Simulation summary

Crystal & Symmetry & Case & Method & Remark & Result & experimental value \\
\hline
pyrite-type platinum dibismuthide & - & - & PBEsol + spin-orbit coupling & - & energy below which phonons contribute half of the electrical resistivity at 77 K 7.7 meV & - \\
monoclinic C$_2$H$_6$OS & P2$_1$/c & - & r2SCAN+rVV10 & - & volume 9.5 Å^3/atom & volume 9.85 Å³/atom (2 K, diffraction) \\
trigonal PdCr$_2$Te$_6$ & P$\bar{3}$1m & - & r2SCAN+rVV10 & - & magnetization M 0.00 μB per atom & - \\
trigonal ordered Cd$_{0.5}$Zn$_{0.5}$Te & P3m1 & fluorine-for-tellurium substitution, site 1a at 0 0 0.38 & hybrid DFT (HSE06) & - & trap level E$_t$ − E$_v$ (+/−) 1.30 eV; trap depth E$_c$ − E$_t$ (+/−) 0.39 eV & - \\
orthorhombic Cr$_2$Ni$_3$Ir$_3$ & Fmmm & - & DFT (r2SCAN) & - & volume 12.5 Å^3/atom & - \\
orthorhombic TaCoB & Pmmn & - & DFT (r2SCAN) & metallic, and in good metals electrons carry most of the heat & B/G 1.56; longitudinal speed of sound 6.41 km/s; v$_t$ 3.77 km/s; average sound speed v$_{avg}$ 4.18 km/s; Debye characteristic temperature 562 K; minimum phonon thermal conductivity 1.6 W/(m K) & - \\
monoclinic V$_3$(P$_2$S$_6$)$_2$ & C2 & - & r2SCAN+rVV10 & - & DOS at the Fermi level 0.26 per eV per atom & - \\
LaAuSn & P63mc & +1% biaxial strain in the (0001) plane & DFT (r2SCAN) & - & min. optical phonon freq. at Γ (imag. as negative) 50.01 1/cm & - \\
hexagonal Hf$_6$CoSi$_2$ & P$\bar{6}$2m & - & DFT (r2SCAN) & - & C$_{abs}$/V of a small sphere in water (400–700 nm) 14 μm²/μm³; C$_{abs}$/V of a small sphere in water (700–1350 nm) 4.9 μm²/μm³ & - \\
wurtzite gallium nitride & - & defect pair of an arsenic-for-nitrogen substitution and a silicon-for-gallium substitution & hybrid DFT (HSE06) & - & binding energy E$_b$ for $\mathrm{As_{N}}^{×}$ + $\mathrm{Si_{Ga}}^{•}$ ⇌ ($\mathrm{As_{N}}$-$\mathrm{Si_{Ga}}$)$^{•}$ (energy released on pairing) -0.06 eV & - \\
hexagonal Nb$_4$CP$_2$ & P$\bar{6}$2m & - & DFT (r2SCAN) & - & N_4d(E$_F$) of Nb in states/(eV·Nb atom) 0.75; N_2p(E$_F$) of C in states/(eV·C atom) 0.13; N_3p(E$_F$) of P in states/(eV·P atom) 0.11 & - \\
Rh2TaSi & Cmcm & - & DFT (r2SCAN) & - & plasma energy 3.72 eV; RMS Fermi velocity 4.68 ×10⁵ m/s; λ × ρ$_0$ 18.3 ×10⁻¹⁶ Ω m²; lowest Drude plasma frequency 3.20 eV; ω$_p$,max 4.48 eV; product of resistivity and electron mean free path along the most favourable axis 14.7 ×10⁻¹⁶ Ω m² & - \\
cubic boron nitride & F$\bar{4}$3m & defect pair of a magnesium-for-boron substitution and a boron vacancy & hybrid DFT (HSE06) & Mg_B–v_B can rearrange into a lower defect & spin magnetic moment in the -3 charge state 1 Bohr magnetons & - \\
TaW & Fd-3m & (100) surface, ending in TaW over TaW & DFT (r2SCAN) & - & surface energy σ 3.70 J/m^2 & - \\
tetragonal ScCuAg & P4/nmm & - & DFT (r2SCAN) & - & ρλ along the worst axis 28.0 ×10⁻¹⁶ Ω m² & - \\
As(01$\bar{1}$2) contact to single-layer MoSSe (S side down) & - & - & r2SCAN+rVV10 with HSE06 band edges & this method failed a lab check: a barrier's change between two contacts, against spectra & electron Schottky barrier 0.288 eV; hole Schottky barrier 1.66 eV & - \\
tetragonal Na$_2$SrV$_4$O$_{12}$ & P4/nbm & - & DFT (r2SCAN) & - & ε$_∞$ 3.28; ε$_0$ − ε$_∞$ 4.48; real part of the refractive index 1.81; birefringence δ 0.156; sub-bandgap reflectance 0.083; electronic polarizability 28.6 Å³ per formula unit & - \\
V3Zn3C & Fd-3m & - & DFT (r2SCAN) & - & modulus of elasticity in shear 111 GPa; tensile modulus 276 GPa; Poisson's ratio 0.24; ρ 7.03 g/cm³; bulk modulus (K) 176 GPa; universal anisotropy factor A$_U$ 0.01 & - \\
rhombohedral Zn$_2$AlCr$_3$Se$_8$ & R$\bar{3}$m & - & DFT (r2SCAN) & - & computed minimum vertical gap between the valence and conduction bands 1.36 eV & - \\
Ba2Hf3Se8 & C2/m & - & r2SCAN+rVV10 & without LO-TO splitting & ω$_{max}$(Γ) 215 1/cm & - \\
monoclinic YSc$_3$O$_6$ & P2$_1$/m & oxygen interstitial & r2SCAN with HSE06 band edges & further charges may be stable & ZPL (e⁻ capture at q = -1) 2.40 eV; reorganisation energy λ for electron capture by a centre of charge -1 1.45 eV; mean phonon energy ħω for electron capture at q = -1 63 meV; Huang–Rhys factor (lower bound) for electron capture in the -1 charge state 23.2; classical ΔE$_b$ for nonradiative electron capture at charge -1 0.15 eV; free-to-bound emission peak (radiative electron capture, initial q = -1) 0.94 eV & - \\
Ba2MgSnS5 & Cmc21 & - & r2SCAN and r2SCAN+rVV10 & - & static dielectric constant 12.4 & - \\
tetragonal Cs$_2$AuI$_4$ & P4/mmm & - & hybrid DFT (HSE06) & - & computed VBM–CBM gap 0.90 eV & - \\
melt-quenched amorphous Hf$_{0.46}$La$_{0.39}$Ta$_{0.15}$O$_{1.88}$ & - & - & r2SCAN+rVV10 & a learned potential made the glass & optical relative permittivity ε$_{opt}$ 4.28; static dielectric constant (electronic + ionic) 22.6 & - \\
rhombohedral magnesium hexafluorosilicate & R$\bar{3}$ & at 300 K & DFT (r2SCAN) & - & 50% quantile of the κ$_L$-weighted phonon frequency distribution for a 100 nm grain size 93 1/cm; 90% quantile of the κ$_L$-weighted phonon frequency distribution for a 100 nm grain size 327 1/cm & - \\
orthorhombic BaSbO(BO$_3$) & Pnma & oxygen vacancy, site 4c at 0.41 0.25 0.58 & hybrid DFT (HSE06) & further charges may be stable & trap level E$_t$ − E$_v$ (2+/0) 2.53 eV; trap depth E$_c$ − E$_t$ (2+/0) 2.30 eV & - \\
orthorhombic RbSr$_4$(BO$_3$)$_3$ & Ama2 & - & DFT (r2SCAN) & - & hole effective mass along a 5.0 mₑ; m$_h$* along c 11 mₑ; hole effective mass along the b axis 31 mₑ & - \\
orthorhombic zirconium monogermanide & Pnma & at 2 GPa & DFT (r2SCAN) & - & volume 18.5 Å^3/atom & - \\
orthorhombic TaPt$_6$Pb & Amm2 & -0.5% biaxial strain in the (100) plane & DFT (r2SCAN) & - & unit cell dimension a 8.046 Å; b 5.675 Å; unit cell dimension c 17.27 Å; ρ 19.70 g/cm³; average nearest-neighbour interatomic distance 2.744 Å; shortest Pt–neighbor distance in the first coordination shell 2.710 Å & - \\
FeB-type titanium monosilicide & - & - & DFT (r2SCAN) & - & C$_{44}$ 99.8 GPa; C$_{55}$ 102 GPa; C$_{66}$ 154 GPa & - \\
triclinic (C$_4$H$_{10}$O$_2$N)Cl·H$_2$O & P1 & - & r2SCAN+rVV10 & - & energy above hull (E$_{hull}$) 123 meV atom⁻¹; atomization energy per atom 4.07 eV per atom; ρ 1.44 g/cm³ & - \\
monoclinic Ta$_6$NbRu$_3$ & P2$_1$/m & - & DFT (r2SCAN) & - & plasma energy 3.91 eV; RMS Fermi velocity 4.48 ×10⁵ m/s; λ × ρ$_0$ 15.7 ×10⁻¹⁶ Ω m²; lowest Drude plasma frequency 3.66 eV; ω$_p$,max 4.27 eV; product of resistivity and electron mean free path along the most favourable axis 13.4 ×10⁻¹⁶ Ω m² & - \\